Simulation summary

Formula  Symmetry  System  measured  Method  Remark  Result
2H-moly disulfide  -  S vacancy defect complexed with an interstitial H atom  -  r2SCAN  -  binding energy Eb for Vac_S^{0} + H_i^{+} → (Vac_S-H_i)^{+} (> 0 is attractive) 1.28 eV; binding energy Eb for Vac_S^{-} + H_i^{+} → (Vac_S-H_i)^{0} (> 0 is attractive) 1.92 eV; binding energy Eb for Vac_S^{-} + H_i^{0} → (Vac_S-H_i)^{-} (> 0 is attractive) 2.08 eV
CoRu  Pmma  (100) surface, ending in CoRu over CoRu  -  r2SCAN  -  isotropic part of the surface stress tensor (positive for tension) 2.6 N/m
L12 VRh3  -  -  -  M06-SX  -  calculated E_gap 0.00 eV
Au2ZnGa8  C2/m, no. 12  -  -  r2SCAN  -  perceptual lightness L* 89; a* value -1; CIE 1976 b* coordinate 0.00; CIELAB chroma C* 1
BaYGaS4  P21/m, no. 11  -  -  r2SCAN+rVV10  -  energy above the convex hull 58 meV/atom; cohesive energy per atom 5.03 eV atom⁻¹; calculated density 4.11 g/cc
NaCl-type magnesium selenide  -  holes in the valence band  -  r2SCAN + spin-orbit coupling  -  peak τ-scaled power factor σS²/τ at room temperature under the constraint abs(S) ≥ 100 μV K⁻¹ 11 ×10¹⁰ W/(m K² s)
WAlO4  Cmmm, no. 65  -  -  MACE-MPA-0 (machine-learned potential)  doubtful: it relaxed to a cell whose proportions differ from the given one's by over 8%  lowest zone-center optical phonon frequency (negative if imaginary) 148.0 cm-1
tungsten diselenide/ZrSeS vdW heterojunction  -  -  -  r2SCAN+rVV10 with HSE06 band edges  -  conduction band offset ΔEc (positive if lower in the bottom layer) 1.313 eV
C18H12  C2/c, no. 15  -  -  r2SCAN+rVV10  -  Bader volume averaged over C sites 10.8 Å³; Bader volume averaged over H sites 6.4 Å³
zircon-type ZrSiO4  -  O-site F complexed with O-site N  -  r2SCAN  -  metastable (4+/3+) level relative to the valence band maximum -0.35 eV; metastable (3+/2+) level relative to the valence band maximum 0.04 eV; metastable (0/-) level relative to the valence band maximum 5.25 eV
Sr2MgTaO6  Fm-3m, no. 225  -  -  HSE06  -  largest magnitude of the magnetisation integrated over one O-centred atomic sphere 0.18 μ_B
CaMg5Au  Cmcm, no. 63  -  -  r2SCAN  -  magnetic moment 0.00 Bohr magnetons per atom
Eu5(BO3)3Cl  C2221, no. 20  -  -  r2SCAN  -  energy above the convex hull 26 meV/atom; cohesive energy per atom 6.15 eV atom⁻¹; calculated density 6.21 g/cc
PtAg3  P4/mmm, no. 123  -  -  r2SCAN  -  real part of the relative permittivity at 633 nm -11; absorptive part ε2 of the complex permittivity for 633 nm light 14
TiV2C2  Immm  -  -  r2SCAN  -  real part of the relative permittivity at 633 nm 5.1; absorptive part ε2 of the complex permittivity for 633 nm light 22
strontium nickelate(10-1) surface  C2/c, no. 15  spin-restricted  -  r2SCAN+U+rVV10  -  E_surf 1.15 J m⁻²
Mn5Sn(PO4)6  P1, no. 1  -  -  r2SCAN+U  -  energy above the convex hull 42 meV/atom; calculated density 3.61 g/cc; heat of formation with spin-orbit effects included -2.300 eV atom⁻¹
Mn2CrSbO6  P21/c  -  -  r2SCAN+U  -  antiferromagnetic-to-paramagnetic transition temperature 39 K; mean-field ordering temperature 62 K; TCW -95 K; total magnon bandwidth W_mag 11 meV; maximum magnon velocity v_max 2.9 km s⁻¹; lowest magnon propagation speed 0.96 km s⁻¹
elemental tantalum  P-421m, no. 113  -  Ta (Im-3m): plasma energy 6.2 eV  r2SCAN  -  unscreened plasma energy of the conduction electrons 1.75 eV; lowest bare plasma energy over all polarisations 1.66 eV; lowest volume plasmon energy Ep 21.83 eV; plasmonic figure of merit −ε′/ε″ at 633 nm 0.05; solar energy absorption of an opaque layer 36 %; T_vis of a 10 nm film 16 %
YCuSbO  P4/nmm, no. 129  -  -  r2SCAN  -  atomic volume 18.6 Å^3/atom
vacancy-ordered double perovskite Rb2TeBr6  Fm-3m  on the r2SCAN+rVV10 structure  optical gap 2.0 eV (300 K, diffuse reflectance)  QSGW  -  calculated E_gap 3.79 eV
Ag5ZnAl6  C2/m, no. 12  -  -  r2SCAN  -  second-order elastic constant C44 35.6 GPa; second-order elastic constant C55 35.5 GPa; second-order elastic constant C66 20.9 GPa; second-order elastic constant C15 11.9 GPa; second-order elastic constant C25 -13.9 GPa; second-order elastic constant C35 -3.3 GPa
V2Ni9As  P4/mmm  -  -  r2SCAN  -  saturation magnetization 0.16 T; spin polarisation at the Fermi level 42 %
GeVO4  I41md, no. 109  -  -  r2SCAN+U  -  largest local spin moment inside an integration sphere 0.82 μ_B; ΔE (lowest non-altermagnetic order minus lowest altermagnetic order) -3.3 meV per magnetic atom